{"formula": "Zn3GaRhO6 (zinc gallium rhodium oxide)", "sg": "R3m, No. 160", "xc": "r2SCAN meta-GGA", "maximum TSM electromechanical coupling k² [%]": 0.6, "largest effective transverse piezoelectric coefficient of a clamped film [C m⁻²]": 0.25, "energy harvesting figure of merit in the optimum orientation [GPa]": 0.71}
{"formula": "NdYS3 (neodymium yttrium sulfide)", "sg": "Pnma, No. 62", "xc": "HSE06 hybrid DFT", "remark": "4f levels left out", "computed band-gap energy [eV]": 1.53}
{"formula": "monolayer MoTe2 supported on Ru (10-10)", "xc": "r²SCAN+rVV10", "work per unit area to rigidly separate the interface [J m⁻²]": 1.819, "interfacial spacing [Å]": 2.243, "work function Φ of the contact [eV]": 4.831, "change in E_vac after adding the 2D layer [eV]": -0.457}
{"formula": "wurtzite GaP", "measured": "GaP (F-43m): thermal conductivity = 100 W/(m K) (300 K)", "xc": "Boltzmann equation in r²SCAN", "relative coherence contribution to the lattice thermal conductivity at 300 K (BTE, r2SCAN) [%]": 0.00, "max-to-min anisotropy ratio of the phonon thermal conductivity at 300 K from r²SCAN BTE calculations": 1.07, "smallest principal value of the lattice thermal conductivity tensor at 300 K calculated with the r²SCAN functional [W/(m K)]": 103.9, "r2SCAN BTE mode-averaged phonon linewidth normalized by frequency at 300 K [%]": 0.60, "BTE-calculated mean phonon thermal conductivity κ_ph at 300 K using the r²SCAN functional [W/(m K)]": 108.74}